Calculations on Al2PSb in P-4m2 with GGA-PBEsol yield a lowest Γ-point phonon frequency excluding acoustic modes (imaginary reported as negative) of 91.88 cm⁻¹, a coefficient of linear expansion at 300 K averaged over the three principal axes of 3.535 ×10⁻⁶ K⁻¹, a Gruneisen gamma at 300 K of 0.480, a heat capacity at 300 K under constant pressure of 87.72 J/(mol K) and a standard entropy at 298.15 K of 110.00 J/(mol K).
Calculations on rock-salt NaF in Fm-3m with PET-OMAD-S (machine-learned potential) yield a coefficient of linear expansion at 300 K averaged over the three principal axes of 34.98 ×10⁻⁶ K⁻¹, a Gruneisen gamma at 300 K of 1.621, a heat capacity at 300 K under constant pressure of 47.72 J/(mol K) and a standard entropy at 298.15 K of 52.32 J/(mol K). When it is measured, the linear thermal expansion coefficient is 33.5 10⁻⁶/K (cubic, single crystal), the Grüneisen parameter is 1.57 (298.15 K, thermodynamic), the heat capacity is 46.8 J/(mol K) (298 K) and the standard entropy is 51.21 J/(mol K) (298 K).
Calculations on Hg4Te3Se in P-43m with GGA-PBEsol yield a coefficient of linear expansion at 300 K averaged over the three principal axes of 4.776 ×10⁻⁶ K⁻¹, a Gruneisen gamma at 300 K of 0.515, a heat capacity at 300 K under constant pressure of 196.08 J/(mol K) and a standard entropy at 298.15 K of 420.72 J/(mol K).
Calculations on hexagonal chromium disilicide (CrSi2) with GGA-PBEsol yield a standard entropy at 298.15 K of 52.14 J/(mol K). When it is measured, the standard entropy is 58.6 J/(mol K) (298 K).
With r2SCAN, harmonic, we obtain for Y2ScB4N in P63/mmc a r2SCAN ratio of the top to the bottom of the first phonon gap (1 if gapless) of 1.08, a zero-point energy EZP from r2SCAN phonons of 75.1 meV/atom and a lattice vibrational entropy (r2SCAN, T = 298 K) of 120.0 J/(mol K).
Calculations on CsLaO2 in P63/mmc with r2SCAN, harmonic yield a r2SCAN ratio of the top to the bottom of the first phonon gap (1 if gapless) of 1, a zero-point energy EZP from r2SCAN phonons of 35.6 meV/atom and a lattice vibrational entropy (r2SCAN, T = 298 K) of 132.8 J/(mol K).
With PET-OMAD-S (machine-learned potential), we obtain for rock-salt strontium telluride (SrTe) a coefficient of linear expansion at 300 K averaged over the three principal axes of 14.00 ×10⁻⁶ K⁻¹, a Gruneisen gamma at 300 K of 1.228, a heat capacity at 300 K under constant pressure of 49.70 J/(mol K) and a standard entropy at 298.15 K of 92.08 J/(mol K).
With a learned potential, harmonic, at constant volume, on a structure that the potential relaxed and DFT didn't, we obtain for cubic In3La in Pm-3m, #221 (element: La) a lattice specific heat Cv at 298 K (harmonic phonons, ML potential) of 98.0 J/(mol K).
With GGA-PBEsol, we obtain for rock-salt potassium bromide (KBr) in Fm-3m, #225 a coefficient of linear expansion at 300 K averaged over the three principal axes of 40.14 ×10⁻⁶ K⁻¹, a Gruneisen gamma at 300 K of 1.615, a heat capacity at 300 K under constant pressure of 51.92 J/(mol K) and a standard entropy at 298.15 K of 96.38 J/(mol K). When it is measured, the linear thermal expansion coefficient is 43 10⁻⁶/K (cubic, single crystal), the Grüneisen parameter is 1.45 (298 K, thermodynamic Grüneisen parameter), the heat capacity is 52.3 J/(mol K) (298 K) and the standard entropy is 23 cal/(mol K) (298 K).
Calculations on fluorite calcium fluoride (CaF2) with a learned potential, quasi-harmonic to first order, at constant pressure, on a structure that the potential relaxed and DFT didn't yield a Cp at 300 K (MLIP) of 66.9 J/(mol K). When CaF2 (Fm-3m) is measured, the heat capacity is 69.3 J/(mol K) (313 K).
With GGA-PBEsol, we obtain for TaAl2 in P6/mmm a lowest Γ-point phonon frequency excluding acoustic modes (imaginary reported as negative) of 111.0 cm⁻¹, a coefficient of linear expansion at 300 K averaged over the three principal axes of 9.528 ×10⁻⁶ K⁻¹, a basal-plane linear expansion coefficient α⊥ at 300 K of 6.095 ×10⁻⁶ K⁻¹, an αc at 300 K of 16.39 ×10⁻⁶ K⁻¹, a Gruneisen gamma at 300 K of 1.741 and a heat capacity at 300 K under constant pressure of 69.66 J/(mol K).
Calculations on rhombohedral LiNa2Pd3 in R-3m, #166 with PBEsol, harmonic yield an upper bound over lower bound of the lowest phononic bandgap from DFT-PBEsol (taken as 1 without a gap) of 1.2, a zero-point vibrational energy calculated with PBEsol of 31.6 meV/atom, a phonon entropy at 298 K calculated with the PBEsol functional of 204.6 J/(mol K) and a harmonic Cv(298 K) from PBEsol of 139.8 J/(mol K).
With GGA-PBEsol, we obtain for B1 niobium carbide (NbC) (at 4 GPa) a coefficient of linear expansion at 300 K averaged over the three principal axes of 5.200 ×10⁻⁶ K⁻¹, a Gruneisen gamma at 300 K of 1.879, a heat capacity at 300 K under constant pressure of 37.12 J/(mol K) and a standard entropy at 298.15 K of 34.34 J/(mol K). Measurements on NbC (Fm-3m) at ambient pressure find a heat capacity of 36.9 J/(mol K) (300 K) and a standard entropy of 8.9 cal/(mol K) (298 K). Measurements on NbC (face-centred cubic, Fm-3m) at ambient pressure find a linear thermal expansion coefficient of 6.65 10⁻⁶/K.
With PBEsol, quasi-harmonic to first order, at constant pressure, with the electrons' part, if any, we obtain for CaAl2ThO6 in Pmn21 a heat capacity at constant pressure at 300 K by PBEsol of 188 J/(mol K).
With PBEsol, harmonic, we obtain for cubic H3IrYb in Pm-3m, #221 (element: Ir) an upper bound over lower bound of the lowest phononic bandgap from DFT-PBEsol (taken as 1 without a gap) of 3.46, a zero-point vibrational energy calculated with PBEsol of 104.3 meV/atom, a phonon entropy at 298 K calculated with the PBEsol functional of 104.0 J/(mol K), an octahedral tilt mode frequency (PBEsol, negative if imaginary) of 499 cm⁻¹, an average Ir vibrational frequency (PBEsol) of 105 cm⁻¹ and an average force constant of the Ir atoms from DFT-PBEsol of 173 N/m.
With PET-OMAD-S (machine-learned potential), we obtain for tetragonal BeCd2Se3 in I-4m2, #119 a lowest Γ-point phonon frequency excluding acoustic modes (imaginary reported as negative) of 39.28 cm⁻¹, a coefficient of linear expansion at 300 K averaged over the three principal axes of 5.776 ×10⁻⁶ K⁻¹, a Gruneisen gamma at 300 K of 0.623, a heat capacity at 300 K under constant pressure of 138.72 J/(mol K) and a standard entropy at 298.15 K of 217.68 J/(mol K).
Calculations on shandite-type Ni3Pb2Se2 with PET-OMAD-S (machine-learned potential) yield a lowest Γ-point phonon frequency excluding acoustic modes (imaginary reported as negative) of 45.53 cm⁻¹, a coefficient of linear expansion at 300 K averaged over the three principal axes of 25.11 ×10⁻⁶ K⁻¹, a basal-plane linear expansion coefficient α⊥ at 300 K of 29.10 ×10⁻⁶ K⁻¹, an αc at 300 K of 17.13 ×10⁻⁶ K⁻¹, a Gruneisen gamma at 300 K of 2.141 and a heat capacity at 300 K under constant pressure of 176.33 J/(mol K).
Calculations on rhombohedral Cu6P5Zr2 in R-3m, #166 with PET-MAD corrected by r2SCAN, by thermodynamic integration yield a temperature of fusion (T_fus) of 1516 K, an enthalpy of fusion from a DFT-corrected potential of 269 kJ/mol and a volume change on melting (DFT-corrected potential) of 3.3 %.
With GGA-PBEsol, we obtain for D022 niobium trialuminide (NbAl3) a standard entropy at 298.15 K of 88.92 J/(mol K).
Calculations on trigonal CuLuS2 in P3m1, #156 with PET-OMAD-S (machine-learned potential) yield a lowest Γ-point phonon frequency excluding acoustic modes (imaginary reported as negative) of 75.17 cm⁻¹, a coefficient of linear expansion at 300 K averaged over the three principal axes of 7.597 ×10⁻⁶ K⁻¹, a basal-plane linear expansion coefficient α⊥ at 300 K of 18.19 ×10⁻⁶ K⁻¹, an αc at 300 K of -13.60 ×10⁻⁶ K⁻¹, a Gruneisen gamma at 300 K of 0.880 and a heat capacity at 300 K under constant pressure of 93.44 J/(mol K).
Calculations on hexagonal close-packed silver (Ag) (started as hcp) with PET-OMAD-S (machine-learned potential) yield a lowest Γ-point phonon frequency excluding acoustic modes (imaginary reported as negative) of 75.72 cm⁻¹, a coefficient of linear expansion at 300 K averaged over the three principal axes of 12.45 ×10⁻⁶ K⁻¹, a basal-plane linear expansion coefficient α⊥ at 300 K of 42.14 ×10⁻⁶ K⁻¹, an αc at 300 K of -46.94 ×10⁻⁶ K⁻¹, a Gruneisen gamma at 300 K of 1.769 and a heat capacity at 300 K under constant pressure of 24.77 J/(mol K). As measured, Ag (Fm-3m) has a linear thermal expansion coefficient of 19 10⁻⁶/K (298 K) and a linear thermal expansion coefficient of 18.9 10⁻⁶/K (298 K, CRC Handbook value). As measured, Ag (fcc, Fm-3m) has a linear thermal expansion coefficient of 18.9 10⁻⁶/K, a Grüneisen parameter of 2.4 (298 K, from expansion, compressibility and heat capacity) and a heat capacity of 25.2 J/(mol K) (293 K).
With GGA-PBEsol, we obtain for B2 nickel monoaluminide (NiAl) in Pm-3m, #221 a coefficient of linear expansion at 300 K averaged over the three principal axes of 11.80 ×10⁻⁶ K⁻¹, a Gruneisen gamma at 300 K of 1.932, a heat capacity at 300 K under constant pressure of 45.90 J/(mol K) and a standard entropy at 298.15 K of 51.44 J/(mol K). As measured, it has a linear thermal expansion coefficient of 15.1 10⁻⁶/K (B2 (CsCl type)), a heat capacity of 10.984 cal/(mol K) (298 K) and a standard entropy of 54.1 J/(mol K) (cubic, 298 K).
With PBEsol, harmonic, we obtain for tetragonal NiZn (element: Zn) an upper bound over lower bound of the lowest phononic bandgap from DFT-PBEsol (taken as 1 without a gap) of 1, a zero-point vibrational energy calculated with PBEsol of 34.2 meV/atom, a phonon entropy at 298 K calculated with the PBEsol functional of 60.4 J/(mol K), a harmonic Cv(298 K) from PBEsol of 46.4 J/(mol K), an average Zn vibrational frequency (PBEsol) of 182 cm⁻¹ and a PBEsol rms displacement of Zn along one axis at 298 K of 0.074 angstrom.
With GGA-PBEsol, we obtain for trigonal Ca3CdTl2 in P-3m1, #164 a coefficient of linear expansion at 300 K averaged over the three principal axes of 19.97 ×10⁻⁶ K⁻¹, a Gruneisen gamma at 300 K of 1.497, a heat capacity at 300 K under constant pressure of 152.10 J/(mol K) and a standard entropy at 298.15 K of 282.12 J/(mol K).
Calculations on hexagonal MoRu in P-6m2, #187 with GGA-PBEsol yield a lowest Γ-point phonon frequency excluding acoustic modes (imaginary reported as negative) of 139.9 cm⁻¹, a coefficient of linear expansion at 300 K averaged over the three principal axes of 7.164 ×10⁻⁶ K⁻¹, a basal-plane linear expansion coefficient α⊥ at 300 K of 7.963 ×10⁻⁶ K⁻¹, an αc at 300 K of 5.566 ×10⁻⁶ K⁻¹, a Gruneisen gamma at 300 K of 2.332 and a heat capacity at 300 K under constant pressure of 49.06 J/(mol K).
Calculations on AlB2-type ZrB2 in P6/mmm with GGA-PBEsol yield a lowest Γ-point phonon frequency excluding acoustic modes (imaginary reported as negative) of 461.9 cm⁻¹, a coefficient of linear expansion at 300 K averaged over the three principal axes of 4.672 ×10⁻⁶ K⁻¹, a basal-plane linear expansion coefficient α⊥ at 300 K of 4.063 ×10⁻⁶ K⁻¹, an αc at 300 K of 5.891 ×10⁻⁶ K⁻¹, a Gruneisen gamma at 300 K of 1.333 and a heat capacity at 300 K under constant pressure of 48.21 J/(mol K). Experiment gives it a linear thermal expansion coefficient of 6.9 10⁻⁶/K (hexagonal, 293 to 1273 K), a linear thermal expansion coefficient of 6.8 10⁻⁶/K (hexagonal, in the basal plane, 298 to 1273 K), a linear thermal expansion coefficient of 5.9 10⁻⁶/K (along c, 300 K, high-temperature X-ray powder diffraction) and a heat capacity of 11.53 cal/(mol K) (single crystal, 298.15 K).
Calculations on damiaoite (In2Pt) with PET-OMAD-S (machine-learned potential) yield a lowest Γ-point phonon frequency excluding acoustic modes (imaginary reported as negative) of 134.9 cm⁻¹, a coefficient of linear expansion at 300 K averaged over the three principal axes of 12.46 ×10⁻⁶ K⁻¹, a Gruneisen gamma at 300 K of 1.969, a heat capacity at 300 K under constant pressure of 74.55 J/(mol K) and a standard entropy at 298.15 K of 129.75 J/(mol K).
With PET-OMAD-S (machine-learned potential), we obtain for rhombohedral ordered Ga0.25Sc0.25In0.5N in R-3m, #166 a standard entropy at 298.15 K of 43.40 J/(mol K).
With a learned potential, harmonic, on a structure that the potential relaxed and DFT didn't, we obtain for tetragonal AgLaTe2 in P-421m, #113 an upper edge divided by lower edge of the lowest-frequency gap in the phonon spectrum computed with a machine-learning force field (1 without a gap) of 1, a zero-point energy from a machine-learned potential of 16.6 meV/atom and a S_vib (298 K, MLIP) of 199.2 J/(mol K).
With PBEsol, harmonic, at constant volume, we obtain for rhombohedral CdLu2O6Ti in R3, #146 a harmonic Cv(298 K) from PBEsol of 200 J/(mol K).
With a learned potential, harmonic, at constant volume, on a structure that the potential relaxed and DFT didn't, we obtain for orthorhombic ordered Rb0.5K0.5NbN2 in Pbca, #61 a lattice specific heat Cv at 298 K (harmonic phonons, ML potential) of 78.8 J/(mol K).
With PBEsol, harmonic, at constant volume, we obtain for orthorhombic NiP3Si2 in Imm2, #44 a harmonic Cv(298 K) from PBEsol of 122.4 J/(mol K).